Simulation summary

PBEsol+DMFT run on PdRhBaSb₂ (100) (P4/nmm), film thickness 9.4 Å finished: electronic heat capacity coefficient = 9.305 mJ/(mol K²)
PBEsol+DMFT run on RhCo (P4mm) finished: electronic heat capacity coefficient = 21.80 mJ/(mol K²)
PBEsol+DMFT run on Pd₄MnTi₃ (P4/mmm) finished: electronic heat capacity coefficient = 14.240 mJ/(mol K²)
PBEsol+DMFT run on AlNi₂AgTe₄ (I-42m) finished: electronic heat capacity coefficient = 21.976 mJ/(mol K²)
PBEsol+DMFT run on Ni₂CoV₂Si₄ (P3m1) finished: electronic heat capacity coefficient = 47.241 mJ/(mol K²)
PBEsol+DMFT run on MoTi₂GeSi₅ (C2) finished: electronic heat capacity coefficient = 6.534 mJ/(mol K²)
PBEsol+DMFT run on TaNb2Al (P4/mmm), (110) surface, 7.2 Å film finished: electronic heat capacity coefficient = 12.192 mJ/(mol K²)
PBEsol+DMFT run on ReFe2Al3 (P2/m) finished: electronic heat capacity coefficient = 26.742 mJ/(mol K²)
PBEsol+DMFT run on LaCo2 (P6/mmm), (11-20) surface, 3.9 Å film finished: electronic heat capacity coefficient = 44.16 mJ/(mol K²)
PBEsol+DMFT run on Ni₂KSe₂ (I4/mmm) (remark: doubtful: differences from other cells or methods may come from unequal k-meshes, smearings or other settings) finished: electronic heat capacity coefficient = 19.490 mJ/(mol K²); vs measured: Sommerfeld coefficient = 44 mJ/(mol K²) (with a mass enhanced only at low temperatures, from 2 to 10 K, by heat capacity, on a powder)
PBEsol+DMFT run on MoTaSe₄ (Pm) finished: electronic heat capacity coefficient = 7.014 mJ/(mol K²)
PBEsol+DMFT run on Ni₅PdTe₆Se₂ (R3m) finished: electronic heat capacity coefficient = 30.18 mJ/(mol K²)